Formula  Space group  Case  Theory  Remark  Result  measured
BaCu3Rh4O12  Im-3  -  r2SCAN  -  Curie temperature T_C 161 K; mean-field estimate of the ordering temperature 209 K; Curie-Weiss temperature θ_CW 195 K; magnon bandwidth W 290 meV  -
CaCu2O3  Pmmn, no. 59  -  r2SCAN  -  one-dimensional rms displacement of Ca atoms at 0 K 0.049 angstrom; one-dimensional rms displacement of Cu atoms at 0 K 0.042 angstrom; one-dimensional rms displacement of O atoms at 0 K 0.059 angstrom  -
YSc2Zn  Immm, no. 71  -  r2SCAN  -  interband ε_2 averaged over 800–2500 nm 31  -
K2LiInP2  Ibam  -  r2SCAN+rVV10  -  potassium 3p occupation number per atom 6.0; occupied K 3p band center relative to the valence band maximum -14.46 eV; indium 5s occupation number per atom 1.0; occupied In 5s band center relative to the valence band maximum -5.91 eV; indium 5p occupation number per atom 1.9; phosphorus 3p occupation number per atom 4.4  -
Cs2KGaAs2  Ibam  -  r2SCAN+rVV10 shifted to the HSE06 gap  -  refractive index n_a at 589 nm 3.19; RI at 589 nm (along b) 3.07; refractive index along the c axis at 589 nm 3.34  -
La12InSi6  Im-3, no. 204  -  r2SCAN  -  reflectivity (450 nm) 49 %; reflectivity (550 nm) 56 %; reflectivity (633 nm) 57 %; reflectivity (650 nm) 56 %  -
SrLaNiTaO6  F-43m, no. 216  -  HSE06  -  maximum absolute site-projected moment within Ni spheres 1.71 Bohr magnetons  -
Mo2S3Se  R3m, no. 160  -  rVV10  doubtful: the gap is so narrow that the bands may be crossed or inverted  calculated band gap 0.11 eV  Mo2S3Se (alloy, P63/mmc): optical gap 1.79 eV (1 layer, photoluminescence)
C15H13Cl2N3O5  Cc, no. 9  -  r2SCAN+rVV10  -  C–H nearest-neighbor distance 1.08 angstrom; C–O nearest-neighbor distance 1.22 angstrom; O–N nearest-neighbor distance 1.22 angstrom; first-neighbor distance r(C–C) 1.36 angstrom; C–N nearest-neighbor distance 1.36 angstrom; C–Cl nearest-neighbor distance 1.73 angstrom  -
cubic PbTiO3  Pm-3m, no. 221  -  r2SCAN  -  compression modulus 193 GPa  PbTiO3 (tetragonal perovskite, P4mm): bulk modulus 85.7 GPa (X-ray diffraction)
ScZrRuCu  F-43m, no. 216  -  r2SCAN  -  unscreened free-carrier plasma energy ħω_p 4.57 eV; lowest plasmon energy 13.91 eV; localized surface plasmon resonance quality factor −ε_1/ε_2 at 633 nm 0.06; solar absorptivity of the opaque material 44 %; luminous transmittance of a 10 nm thick film 29 %; interband ε_2 averaged over 800–2500 nm 32  -
La2RhAl3  R-3m  -  r2SCAN  -  5d-projected local density of states at the Fermi level per eV per lanthanum atom 0.57; 4f-projected local density of states at the Fermi level per eV per lanthanum atom 0.076; 4d-projected local density of states at the Fermi level per eV per rhodium atom 0.56; 3p-projected local density of states at the Fermi level per eV per aluminum atom 0.21  -
Cd5(BO3)3F  Cm  electrons  HSE06 + SOC  -  maximum power factor per unit relaxation time (PF/τ) at 300 K 2.6 ×10¹⁰ W/(m K² s); maximum power factor per unit relaxation time (PF/τ) at 600 K 7.3 ×10¹⁰ W/(m K² s); maximum power factor per unit relaxation time (PF/τ) at 900 K 13 ×10¹⁰ W/(m K² s)  -
Cs2NpV3F12  R-3m, no. 166  -  r2SCAN+U  -  abs(m_spin) on Np (SOC) 3.35 Bohr magnetons; abs(m_spin) on V (SOC) 2.03 Bohr magnetons; total spin moment (SOC included) 11.88 μB per formula unit  -
Y5CoAg4  P4/mmm, no. 123  -  r2SCAN  -  Y–Co nearest-neighbor distance 3.00 angstrom; Y–Ag nearest-neighbor distance 3.12 angstrom  -
GeN  Pnnm  -  r2SCAN  -  E_f -0.04 eV atom⁻¹  -